Computed values

Crystal & Symmetry & Case & Method & Remark & Result & experimental value \\
\hline
rock salt MnO & - & - & r2SCAN+U & - & volume 11 Å³ per atom & volume 11.02 Å³/atom (diffraction) \\
hexagonal Ba₃Ru(CN)₃ & P6₃/m, hexagonal & - & HSE & - & computed band gap 0.0 eV & - \\
Pt2Bi3Sb & P21 & - & r2SCAN+rVV10 & - & bulk modulus 103 GPa & - \\
GeP & P-3m1 & - & HSE & - & computed least direct gap 1.34 eV; computed band gap with spin-orbit coupling 0.36 eV; computed least direct gap with spin-orbit coupling 1.33 eV & GeP (C2/m): band gap 0.9 eV \\
rhombohedral ordered Ba₀.₅Sr₀.₅O & R3̄m, rhombohedral & conduction electrons & HSE06 + spin-orbit coupling & - & Seebeck coefficient at 300 K (doping 1e+18 per cm³) -517 μV/K; Seebeck coefficient at 300 K (doping 1e+19 per cm³) -320 μV/K; Seebeck coefficient at 300 K (doping 1e+20 per cm³) -141 μV/K; Seebeck coefficient at 300 K (doping 1e+21 per cm³) -36 μV/K & - \\
Bi₂Pt₂O₇ pyrochlore & - & (100) face, terminated by a half layer of Bi₂Pt₂ over O, from the bulk band edges & HSE & - & surface electron affinity 3.0 eV & - \\
tetragonal EuAu₂GeSi & I4mm, tetragonal & - & r²SCAN & - & magnetic moment 0.0 μB per atom & - \\
CsCo2Cl6 & C2/m & - & r2SCAN+U+rVV10 & - & energy above hull 87 meV/atom; density 3.30 g/cm³ & - \\
cubic MgSnCu₄ & F4̄3m, cubic & - & HSE & - & volume 15 Å³ per atom & - \\
Al4ZnGa & P4/mmm & - & GGA-PBEsol & doubtful & density of states within about 0.2 eV of the Fermi level 0.380 states/eV per atom & - \\
rhombohedral WGa₂ & R3̄m, rhombohedral & - & HSE & - & lowest optical phonon at the zone centre (negative if imaginary) 104.3 cm⁻¹ & - \\
rhombohedral Al₆MoO₁₂ & R3̄, rhombohedral & - & r²SCAN & - & volume 9 Å³ per atom & - \\